{"compound": "LiAgMoO4(100)", "space_group": "I-4", "system": "7.6 Å thin film", "method": "HSE06", "⟨dNN⟩ [Å]": 1.848, "vertical distance between the film's topmost and bottommost nuclei [Å]": 7.474, "shortest interatomic contact [Å]": 1.735}
{"compound": "a-Ta0.9La0.1O1.46N0.63/GaN heterojunction", "method": "r2SCAN", "remark": "a learned potential made the glass", "density of the dielectric [g/cm³]": 7.737, "electronic contribution to the insulator's dielectric constant": 5.120}
{"compound": "CdZn3Ga4Sb4Te4", "space_group": "Pm", "method": "r2SCAN", "r2SCAN electronic dielectric constant": 11.00}
{"compound": "NaCuHf2Se5", "space_group": "Cmcm", "system": "neutral V_Cu", "method": "r2SCAN", "change in total supercell magnetisation on introducing a vacancy [Bohr magnetons]": 0.00}
{"compound": "RuCo3Ag", "space_group": "R3m", "method": "r2SCAN", "calculated energy band gap [eV]": 0.00}
{"compound": "C16H12Se2", "space_group": "P21", "method": "HSE06+D3", "calculated energy band gap [eV]": 3.24}
{"compound": "In3AsSe6", "space_group": "P-1", "method": "r2SCAN+rVV10 with HSE06 band edges", "n-type Fermi-level limit below the conduction band edge [eV]": 0.23}
{"compound": "Ca3(PO4)2 (tricalcium phosphate)", "space_group": "R-3m", "system": "Li_Ca, 6c lattice site at (0, 0, 0.2) in reduced coordinates", "method": "DD-RSH-CAM", "remark": "further charges may be stable", "acceptor ionization energy (0/-1) [eV]": 1.91, "(0/-1) defect level below the bottom of the conduction band [eV]": 7.64}
{"compound": "Ca4Mg4Fe3H22", "space_group": "P-43m", "method": "r2SCAN", "static dielectric constant": 14.5}
{"compound": "Rb2NbI6", "space_group": "C2/m", "method": "r2SCAN+rVV10", "net spin moment [μB/atom]": 0.00}
{"compound": "YPdSb", "space_group": "P63mc", "method": "r2SCAN", "Y 4d PDOS per atom integrated over occupied states": 2.1, "occupied Y 4d band center relative to the Fermi level [eV]": -3.21, "Pd 4d PDOS per atom integrated over occupied states": 9.4, "occupied Pd 4d band center relative to the Fermi level [eV]": -3.83, "Sb 5s PDOS per atom integrated over occupied states": 1.5, "occupied Sb 5s band center relative to the Fermi level [eV]": -10.58}
{"compound": "Rh4PtZn2Ga", "space_group": "P4/mmm", "method": "r2SCAN", "interband ε2 at 3 eV": 13, "interband ε2 at 5 eV": 5.1}
{"compound": "monoclinic HfO2", "space_group": "P21/c", "system": "In on Hf's site next to S on O's site", "method": "HSE06", "remark": "In_Hf–S_O(+5) can rearrange into a lower defect; In_Hf–S_O(+5) may not be converged; a level of In_Hf–S_O may be missing", "total spin moment for q = +5 [Bohr magnetons]": 0}
{"compound": "HfTe", "space_group": "P-6m2", "system": "(11-20) surface, 9.2 Å film", "method": "r2SCAN+SOC", "remark": "doubtful: it includes the strain energy of another functional's geometry", "surface formation energy [J/m2]": 1.06}
{"compound": "chalcopyrite MgGeSb2", "method": "r2SCAN+rVV10 shifted to the HSE06 gap", "calculated blueshift of the absorption onset from the bandgap [eV]": 0.20, "threshold energy for direct absorption of 10 per micrometer [eV]": 1.65, "α at 589 nm (direct transitions only) [per μm]": 40, "ideal solar conversion efficiency of a 0.5 micron thick PV cell without phonon-assisted absorption [%]": 27.0}
{"compound": "YAgSe2", "space_group": "P212121", "system": "interstitial Ag", "method": "r2SCAN with HSE06 band edges", "(+1/0) defect level above the top of the valence band [eV]": 2.00, "donor ionization energy (+1/0) [eV]": 0.05}
{"compound": "wurtzite iron mononitride", "method": "PBEsol", "average volume per atom [Å^3/atom]": 9.2, "experimental value": "FeN (F-43m): volume = 9.99 Å³/atom (diffraction)"}
{"compound": "Sr3HfRuO7", "space_group": "I4mm", "method": "r2SCAN", "spin polarization of the current [%]": -54}
{"compound": "SrRhIrGa2", "space_group": "I-4m2", "method": "r2SCAN", "reflectance at 450 nm [%]": 49, "reflectance at 550 nm [%]": 49, "reflectance at 633 nm [%]": 58, "reflectance at 650 nm [%]": 59}
{"compound": "GeSiCSn", "space_group": "I212121", "system": "+1% uniaxial strain along [010]", "method": "r2SCAN", "average volume per atom [Å^3/atom]": 18.0}
{"compound": "CuGa3", "space_group": "Immm", "method": "r2SCAN", "absorption cross section per particle volume (C_abs/V) for a small sphere immersed in water, 400 to 700 nm [μm²/μm³]": 6.3, "absorption cross section per particle volume (C_abs/V) for a small sphere immersed in water, 700 to 1350 nm [μm²/μm³]": 2.3}
{"compound": "Ba2IrPt3Sn4", "space_group": "P-4m2", "system": "193Ir Mössbauer spectrum", "method": "r2SCAN", "iridium isomer shift referenced to metallic iridium [mm/s]": -0.35}
{"compound": "LaYIrGa", "space_group": "Amm2", "method": "r2SCAN", "heat of formation [eV atom⁻¹]": -0.74}
{"compound": "Ba3MgTaNbO9", "space_group": "P3m1", "system": "temperature: 300 K", "method": "r2SCAN", "median MFP of heat-carrying phonons [nm]": 35, "thermal-conductivity-weighted median phonon group velocity [km/s]": 2.9, "median phonon scattering time for heat-carrying modes [ps]": 10}